Task: estimate the r²SCAN+U result for Bi₂MnFeO₆ in C2/m, no. 12.
Answer: volume per atom 14.4 A^3/atom

Experimentally, AuIn2 (Fm-3m) has a formation enthalpy of -18 kcal/mol (298.15 K).
Task: estimate the PBEsol result for fluorite-type AuIn₂.
Answer: formation energy per atom -0.25 eV/atom

Task: estimate the PBE result for AlB2-type ZrB₂ (under biaxial strain of -0.8% in the (112̄0) plane).
Answer: density of states N(E) averaged over approximately EF ± 0.2 eV 0.104 states/eV per atom, elastic strain energy 2.757 meV per atom and mean biaxial stress (tension positive) -4.905 GPa

Q: What does PET-MAD-S 1.6 (machine-learned potential) give for Ruddlesden-Popper Sr₂ZrO₄ in I4/mmm, no. 139 (under biaxial strain of +2.4% in the (001) plane)?
A: The volume per atom is 16.0 A^3/atom.

Task: estimate the r2SCAN result for ThCo₃Cu₂ in P6/mmm, no. 191.
Answer: calculated energy band gap 0.00 eV

Task: estimate the r²SCAN+rVV10 result for KLaGeSe4 in P21.
Answer: formation energy per atom -1.38 eV/atom

Q: What does PBE+D3(BJ) give for AgIn in P6̄m2, no. 187?
A: The volume per atom is 20.2 A^3/atom.

Q: What does r2SCAN give for the point defect Ga_Ge (3-fold site) in Cr₃Ge₂ in P6̄m2, no. 187 (on 1 of 12 sublattice sites)?
A: The energy of substitution is 0.08 eV.

As measured, AuZn (Pm-3m) has a bulk modulus of 131.5 GPa (single crystal, from measured elastic constants).
Task: estimate the PBEsol result for B2 AuZn in Pm3̄m, no. 221.
Answer: B0 143 GPa

Q: What does r²SCAN+rVV10 give for MgGe₃Te₄ in R3m, no. 160?
A: The calculated energy band gap is 0.59 eV.

Q: What does r²SCAN+rVV10 give for NiAs-type RhTe?
A: The D_calc is 9.69 g/cm3, the formation energy with respect to competing phases is 50 meV per atom, the cohesive energy Ec is 4.52 eV/atom and the DOS(EF) is 0.57 per eV per atom.

Q: What does r2SCAN give for NaRh₂H₇ in I4/mmm, no. 139?
A: The volume per atom is 8.6 A^3/atom.

Task: estimate the PET-OMAD-S (machine-learned potential) result for marcasite-type OsSb₂.
Answer: κl,avg (300 K) 18.67 W/m·K and directionally averaged lattice thermal conductivity at 300 K without isotope scattering 19.04 W/m·K

Task: estimate the r²SCAN+rVV10 result for CaSi₅P₅F₂ in R3m, no. 160.
Answer: shear elastic modulus 31 GPa and Young's modulus 74 GPa

Experiment gives Ag2Te (P21/c) a formation enthalpy of -37.2 kJ/mol, or -0.129 eV/atom (298 K).
Q: What does PBE give for beta-Ag₂Te in P2₁/c, no. 14?
A: The formation energy per atom is -0.06 eV/atom.

Q: What does VASP (PBE) give for arsenic in silicon (001) strained by +4% and exposed to antimony at Δμ = −0.1 eV?
A: The surface formation energy is 0.367 J m⁻², the critical Δμ for surface clearing is -1.01 eV, the distance to the nearest phase boundary is 0.77 eV and the segregation energy ΔE_seg is -0.452 eV.